Simulation summary

tetragonal B2MoV2 (P4/mbm)
functional: r²SCAN
ρλ product along the least favorable axis: 17.2 ×10⁻¹⁶ Ω m²

orthorhombic strontium tetraborate (SrB4O7) (Pnma)
functional: HSE06
theoretical VBM–CBM gap: 8.8 eV
measured: SrB4O7 (orthorhombic Pmn21): optical gap = 10.33 eV (optical absorption edge)

orthorhombic AsRhTi (Pnma), Zr-for-Ti substitution (Zr_{Ti}), 25% Zr doping
functional: PBEsol
remark: doubtful: the average over energy may be far from the value at the Fermi level itself, and can even change the other way
D(E) averaged from about 0.4 eV below to about 0.4 eV above EF: 0.434 states/eV per atom

scheelite-type sodium perrhenate, negative charge carriers (e⁻)
functional: HSE06 with spin–orbit coupling
maximum power factor per unit relaxation time (PF/τ) at 300 K: 7.3 ×10¹⁰ W/(m K² s)
maximum power factor per unit relaxation time (PF/τ) at 600 K: 14 ×10¹⁰ W/(m K² s)
maximum power factor per unit relaxation time (PF/τ) at 900 K: 18 ×10¹⁰ W/(m K² s)

orthorhombic Nb2Ta (Cmmm)
functional: r²SCAN
position of the reflectivity dip: 580 nm
reflectance at the local minimum of the reflection spectrum: 47 %

cubic Cu6Ga5Mg2 (Pm-3)
functional: r²SCAN
electric field gradient Vzz at Mg: -1.64 ×10²¹ V/m²
EFG asymmetry parameter η at the Mg site: 0.51
Mg quadrupolar coupling constant CQ (absolute value): 7.89 MHz
maximum magnesium nuclear quadrupole resonance (NQR) frequency: 2.26 MHz

monoclinic GeSiTaV2Zr (Pm), periodic 2/2 multilayer
functional: r²SCAN
mean atomic volume: 16 Å³ per atom

triclinic C2N2S2Sn (P-1)
functional: r2SCAN+rVV10
b-axis lattice constant: 5.678 Å
lattice constant c: 10.23 Å
ρ: 2.860 g cm⁻³
mean NN distance: 1.445 Å
measured: b = 5.665 Å (single crystal, single-crystal X-ray diffraction, on the paper's own axes)

Nb2Pd3 (I4/mmm)
functional: r²SCAN
electric field gradient Vzz at Nb: -0.67 ×10²¹ V/m²
EFG asymmetry parameter η at the Nb site: 0.00
Nb quadrupolar coupling constant CQ (absolute value): 5.16 MHz
maximum niobium nuclear quadrupole resonance (NQR) frequency: 0.860 MHz

hexagonal F22O2SrZr6 (P6_3mc), Zr on the Sr site (Zr_{Sr})
functional: r2SCAN with HSE06 band edges
remark: further charges may be stable; The perfect crystal gains by a distortion that a defect or a carrier set off in another calculation, so it is probably unstable at 0 K, and these numbers are for the undistorted form
N_unpaired (q = +2): 0.00
N_unpaired (q = +1): 1

triclinic FeMo5W6 (P-1)
functional: r²SCAN
absolute value of the spin moment μS at the Fe site (SOC included): 2.84 μB

monoclinic As2BaO8Zn2 (P2_1/c), missing As atom (v_{As})
functional: DD-RSH-CAM
(−1/0) defect level above the top of the valence band: 5.05 eV
(−1/0) defect level below the bottom of the conduction band: 2.80 eV
(−3/−1) defect level above the top of the valence band: 5.84 eV
(−3/−1) defect level below the bottom of the conduction band: 2.02 eV
(−5/−3) defect level above the top of the valence band: 7.50 eV
(−5/−3) defect level below the bottom of the conduction band: 0.35 eV

trigonal Cl6CrMgNa (P-31c)
functional: r2SCAN+U
spontaneous magnetization: 0.17 T

non-crystalline Ge40S37Si23
functional: r2SCAN+rVV10
remark: a learned potential made the glass; this method failed its lab check; its conductivities tend to be low
κAF at 300 K: 0.281 W m⁻¹ K⁻¹
thermal diffusivity at 300 K: 0.185 mm²/s

cubic ammonia (NH3) (P2_13)
functional: r2SCAN+rVV10
phonon free energy at 50 K: 257 meV/atom
phonon free energy at 100 K: 256 meV/atom
phonon free energy at 200 K: 250 meV/atom
phonon free energy at 298 K: 240 meV/atom
phonon free energy at 600 K: 188 meV/atom
phonon free energy at 1000 K: 85 meV/atom

tetragonal As2SrZn2 (I4/mmm)
functional: r²SCAN
me*: 0.26 m0